Simulation summary

crystal	symmetry	case	experimental value	method	remark	result
monoclinic Cs2WO2S2	C2/c	under biaxial strain of -2.25% in the (001) plane	-	DD-RSH-CAM+SOC	-	computed min. direct gap 5.153 eV
zinc-blende gallium(III) nitride	F-43m	+3.6% [110]/[001] shear strain	unstrained GaN (zincblende, F-43m): band gap 3.3 eV (low temperature)	DD-r2SCANH	-	computed min. direct gap 3.189 eV
hexagonal KCuTe	P-6m2	-	-	evGW0@r2SCAN	-	computed min. direct gap 1.581 eV
LiCuGa2Se4	I-42m	-0.5% uniaxial strain along [100]	-	r2SCAN	-	computed min. direct gap 0.895 eV
monoclinic CaMgAsO4F	C2/c	-	-	HSE06	-	computed min. direct gap 6.317 eV
orthorhombic NaAu2PSe4	I222	P = 1.5 GPa	-	HSE06	-	computed min. direct gap 1.761 eV
GaAl2P3	Cc	+2% uniaxial strain along [100]	-	DD-PBE0	-	computed min. direct gap 2.573 eV
trigonal ordered CsLaS0.5Se1.5	P3m1	-	-	evGW0@r2SCAN	-	computed min. direct gap 3.967 eV
trigonal Cs6OS2	P-3m1	-	-	HSE06	-	computed min. direct gap 3.159 eV
tetragonal GaAlPN	P-4m2	-	-	HSE06	doubtful	computed min. direct gap 0.467 eV
orthorhombic CdBe4S3Te2	Imm2	-	-	HLE16	-	computed min. direct gap 2.266 eV
Cu2Se	P43212	-	Cu2Se (fluorite, Fm-3m): band gap 1.2 eV (300 K, direct, uncertain)	r2SCAN50	-	computed min. direct gap 3.849 eV
GaAl3B2Sb6	P3m1	-	-	r2SCAN0	-	computed min. direct gap 0.901 eV
rutile SnO2	P42/mnm	-	band gap 3.8 eV (rutile, powder, UV-vis-NIR diffuse reflectance)	PBE0	-	computed min. direct gap 3.463 eV
Ca5Te4Se	C2/m	-	-	r2SCAN	-	computed min. direct gap 2.487 eV
RbBrF6	R-3m	+1.5% biaxial strain in the (10-10) plane	-	HSE06	-	computed min. direct gap 5.402 eV; ΔE vs. the undeformed cell 0.541 meV/atom; average in-plane stress (σ_xx + σ_yy)/2 (tensile > 0) 0.323 GPa